With DFT (r2SCAN), we obtain for CaPdAl$_3$ in I4mm a magnetic moment per atom of 0.0 μB per atom.
Calculations on ScV$_3$O$_9$ in C2/c with GW (G₀W₀@r2SCAN) yield a calculated smallest direct gap of 4.79 eV, a quasi-particle pole strength at the valence band top of 0.72 and a CBM quasiparticle weight Z of 0.73.
Calculations on SrY$_5$Se$_6$ in C2/m with r2SCAN+rVV10 yield an average volume per atom of 24 Å^3/atom.
Calculations on TlBiMnF$_6$ in P-31c with r2SCAN+U yield an average spin moment per Mn atom including induced moments of 5 Bohr magnetons.
With hybrid DFT (HSE06), we obtain for Mo in R-3m a DOS near E$_F$ (about ±0.2 eV) of 0.956 states/eV per atom and a mean carrier speed at the Fermi energy of 5.499 10⁵ m/s.
When Zn2GeO4 (R-3) is measured, the volume is 13.41 Å³/atom (diffraction). Calculations on willemite-type Zn$_2$GeO$_4$ with B3LYP yield an average volume per atom of 14 Å^3/atom.
Calculations on Y$_3$Mg$_2$Ir$_2$PtZn in Amm2 with DFT (r2SCAN) yield an unscreened Drude plasma frequency ħω_p of 3.20 eV, a lowest unscreened intraband plasma energy over electric-field directions of 2.82 eV, a localized surface plasmon resonance quality factor −ε$_1$/ε$_2$ at 633 nm of 0.35, an absorptance averaged over the solar spectrum in the opaque limit of 39 %, a visible light transmission (VLT) through a 10 nm film of 26 % and an average interband dielectric loss factor ε″ over the 800–2500 nm band of 41.
With DFT (r2SCAN), we obtain for VPd$_3$ in Pm-3m a formation enthalpy of -0.3 eV atom⁻¹.
With DFT-PBEsol, we obtain for Ba$_2$AuP in R3m (remark: doubtful) an orientationally averaged effective hole mass (harmonic average) of 1.910 mₑ.
Calculations on Li$_2$RhH$_4$ in I4/mmm with DFT (r2SCAN) yield an average volume per atom of 8 Å^3/atom.
With DFT (r2SCAN), we obtain for Ca2LaCo4Ga2 in C2/m a second-order elastic constant C$_{46}$ of 4.1 GPa.
With r2SCAN+rVV10, we obtain for Pt$_2$Bi$_3$ in R-3c a bulk modulus B of 90 GPa.
Calculations on Na$_2$BiMoF$_8$ in P2/m with r2SCAN+U yield a mean atoms-in-molecules (AIM) basin volume for Na of 8.1 Å³, a mean atoms-in-molecules (AIM) basin volume for Bi of 16.7 Å³, a mean atoms-in-molecules (AIM) basin volume for Mo of 12.9 Å³ and a mean atoms-in-molecules (AIM) basin volume for F of 14.4 Å³.
With r2SCAN with HSE06 band edges, we obtain for a Nb atom occupying a W lattice site in W$_2$O$_3$(PO$_4$)$_2$ in Pnma (site 4c at 0.2 0.25 0.6) a trap level E$_t$ − E$_v$ (+2/+1) of 1.11 eV, a trap depth E$_c$ − E$_t$ (+2/+1) of 2.85 eV, a trap level E$_t$ − E$_v$ (0/−1) of 1.51 eV and a trap depth E$_c$ − E$_t$ (0/−1) of 2.45 eV.
Calculations on interstitial H in VOF3 in P21/c with r2SCAN+rVV10 with HSE06 band edges yield a zero-phonon line for hole capture in charge state 0 of 3.61 eV, a reorganization energy for hole capture by the q = 0 defect of 0.57 eV, an average phonon energy for hole capture in charge state 0 of 75 meV, a Huang–Rhys factor S (lower bound, hole capture, q = 0) of 7.6, a classical barrier height E$_b$ for nonradiative h⁺ capture at q = 0 of 4.08 eV and a free-to-bound emission peak (radiative hole capture, initial q = 0) of 3.05 eV.
With EV93, we obtain for CsLuTe2 in R-3m a CBM effective mass of 0.46 mₑ.
With r2SCAN with HSE06 band edges, we obtain for H in an interstitial position in Y$_3$BiO$_7$ in P-1 (remark: further charges may be stable) a trap level E$_t$ − E$_v$ (+1/−1) of 2.10 eV and a trap depth E$_c$ − E$_t$ (+1/−1) of 0.95 eV.
Calculations on RbNaMoS4 in P21/m with r2SCAN+rVV10 yield a mean atoms-in-molecules (AIM) basin volume for Rb of 28.1 Å³, a mean atoms-in-molecules (AIM) basin volume for Na of 9.8 Å³, a mean atoms-in-molecules (AIM) basin volume for Mo of 14.2 Å³ and a mean atoms-in-molecules (AIM) basin volume for S of 34.6 Å³.
With DFT (r2SCAN), we obtain for MgCdSi in Pm a calculated band gap of 0.0 eV.
Calculations on Sc3Fe8Al in R3m with DFT (r2SCAN) yield a mean E$_{vac}$ for a set of vacancies of 2.09 eV.
With r2SCAN+rVV10 with HSE06 band edges, we obtain for a P4/mmm iron palladium (100) contact on Fm-3m magnesium germanide (110), fit 2 (remark: this method failed a lab check: a barrier's change between two metals on one substrate) a Φ$_{Bn}$ of 0.179 eV and a Φ$_{Bp}$ of 0.242 eV.
With r2SCAN+U, we obtain for ZnMnO(PO4) in C2/c (at 300 K) a lattice contribution to the thermal conductivity of 1.9 W m-1 K-1, a κ$_L$ (isotopically pure) of 1.9 W m-1 K-1, a lattice thermal conductivity including grain-boundary scattering (100 nm grains) of 1.8 W m-1 K-1, a phonon thermal diffusivity D$_{ph}$ of 0.76 mm²/s, a C$_V$ of 2.53 MJ/(m³ K) and a specific-heat-weighted anharmonic phonon linewidth in percent of frequency of 5.8.
Calculations on Sm$_2$MnTiO$_6$ in P2$_1$/c with r2SCAN+U yield an average spin moment per Mn atom including induced moments of 5 Bohr magnetons.
Calculations on CaSb$_2$Te$_4$(0001) surface in R-3m with r2SCAN+rVV10 yield a surface energy σ of 0.1 J/m².